DFT (PBEsol) run on A15 Mo3Ge finished: EPC constant λ = 0.458, conduction-electron mean free path at 300 K = 6.544 nm [measured: electron–phonon coupling constant = 0.46 (A15, by McMillan's formula, disordered sample, residual resistivity about 45 uohm cm, mu*=0.1)]
LAK run on hcp Lu, under 1 GPa finished: electronic density of states near the Fermi level (within about 0.2 eV) = 1.493 states/eV per atom, mean Fermi velocity ⟨vF⟩ = 3.401 10⁵ m/s
DFT (r2SCAN) run on Ga2EuSe4 (Cccm) finished: average volume per atom = 26.6 Å³/atom [measured: Ga2EuSe4 (Fddd): volume = 26.18 Å³/atom (diffraction)]
DFT (r2SCAN) run on Sn2Li9Si (Pm) finished: theoretical density = 2.70 g/cm³, decomposition energy ΔEd (compound minus competing phases) = 17 meV atom⁻¹, crystal binding energy relative to isolated atoms = 2.48 eV/atom, Fermi-level density of states = 0.17 per eV per atom
DFT (r2SCAN) run on InScS2 (R-3m) finished: ⟨mh*⟩ (r²SCAN) = 0.30 m_0, electron effective mass for density of states calculations = 1.94 m_0, lightest principal electron mass = 0.87 m_0, electron effective mass in the heaviest direction = 0.92 m_0, CB to CB+1 separation ΔE at the CBM k-point = 0.35 eV, DOS effective mass md* for holes = 0.39 m_0
DFT (r2SCAN) run on CuSrBa3O5 (Cmcm) finished: average volume per atom = 18.6 Å³/atom
DFT (PBEsol) run on AlGaPSb (P3m1) (remark: without LO-TO splitting) finished: ω_max(Γ) = 379 1/cm
DFT-LDA run on Na4H3I (Pm-3m) finished: formation energy = -0.46 eV/atom
DFT (PBE) run on ZnHg2Be3Te6 (P3m1) finished: hole conductivity effective mass (directional harmonic mean) = 0.237 m_0
DFT (r2SCAN) run on Ti2MgH6 (Immm) finished: formation energy = -0.42 eV/atom
hybrid DFT (HSE06) run on NbAlSr2O6 (Fm-3m) finished: computed bandgap energy = 4.51 eV
r2SCAN+rVV10 run on MnBiO2F2 (C2/c) (remark: the magnetic order is undecided) finished: net magnetic moment μ = 0.00 μB/atom